r²SCAN gives olivine-type NaTbGeO$_{4}$ (at a temperature of 600 K) a frequency below which phonons contribute 50% of κ$_{L}$ of 53 cm⁻¹ and a frequency below which phonons contribute 90% of κ$_{L}$ of 156 cm⁻¹.

r2SCAN+D3(BJ) gives ScAs3S6 (R3m) (on the lattice of ScAs3Se6) a lowest q = 0 optical phonon frequency ν$_{opt}$ (minus sign if imaginary) of -130.3 cm⁻¹.

r2SCAN+U predicts that inverse trirutile Cr$_{2}$MoO$_{6}$ (at a temperature of 300 K) has an a-axis lattice thermal conductivity of 22 W/m-K, a κ$_{lat}$ (b axis) of 22 W/m-K and a c-axis lattice thermal conductivity of 24 W/m-K.

r2SCAN+rVV10 gives Ca2PdSi (R3m) a small-sphere absorption in water over the 400–700 nm range of 44 μm²/μm³ and a small-sphere absorption in water over the 700–1350 nm range of 7.2 μm²/μm³.

In the lab, CuInS2 (I-42d) shows a volume of 21.20 Å³/atom (diffraction). r²SCAN gives CuAu-ordered CuInS2 (P-4m2) a volume per atom of 21.2 A^3/atom.

r2SCAN+rVV10 predicts that M'-GdTaO$_{4}$(010) deposited on monoclinic Zn$_{2}$V$_{2}$O$_{7}$(110) has a separation work of 1.69 J m⁻², a smallest cross-interface atomic separation of 2.03 angstrom and a dipole-induced potential shift at the interface of -0.165 eV.

r²SCAN predicts that a (0001)-oriented surface of PbTaS$_{2}$ (P6$_{3}$/mmc, hexagonal) (terminated by Pb over S and, on the other side, terminated by S over Ta) has a mean surface energy γ of 0.41 J m⁻² and a mean direction-averaged surface stress (tensile positive) of -0.3 N/m.

r²SCAN predicts that a (103)-oriented surface of LaMnCoSi$_{2}$ (I$\bar{4}$m2, tetragonal) (terminated by a half-occupied layer of Mn over Co) has an E$_{vac}$ − E$_{F}$ of 3.50 eV.

r2SCAN+U+rVV10 predicts that CsTlWBr$_{6}$ (P$\bar{3}$1c, trigonal) has an EFG V$_{zz}$ (W) of 28.9 ×10²¹ V/m², an EFG asymmetry parameter η at the W site of 0.00, an EFG V$_{zz}$ (Br) of 27.0 ×10²¹ V/m², an EFG asymmetry parameter η at the Br site of 0.32, a modulus of the bromine nuclear quadrupole coupling e²Qq/h of 202 MHz and a highest Br NQR frequency of 103 MHz.

r2SCAN+rVV10 gives Sr$_{4}$TlSb$_{3}$O (I4/mcm, tetragonal) a plasma frequency of 1.53 eV, a Fermi velocity v$_{F}$ (rms) of 3.94 ×10⁵ m/s, a λ × ρ$_{0}$ of 99.6 ×10⁻¹⁶ Ω m², a lowest free-carrier plasma energy of 0.92 eV, a Drude plasma energy (maximum over directions) of 1.76 eV and a ρ × λ (best axis) of 76.1 ×10⁻¹⁶ Ω m².

r²SCAN gives Zn$_{3}$(AsO$_{4}$)$_{2}$ (P2$_{1}$/c, monoclinic) a Zn 3d orbital occupancy per atom of 9.9, a Zn 3d-band center vs. VBM (occupied states) of -3.99 eV, an As 4s orbital occupancy per atom of 0.5, an As 4s-band center vs. VBM (occupied states) of -8.82 eV, an As 4p orbital occupancy per atom of 1.2 and an As 4p-band center vs. VBM (occupied states) of -4.86 eV.

r²SCAN gives Ca$_{2}$La$_{3}$Si$_{3}$O$_{13}$ (P6$_{3}$/m, hexagonal) an energy separation between the spin-up and spin-down valence band maxima of 0.03 eV and a CBM offset between the two spin channels of 5.26 eV.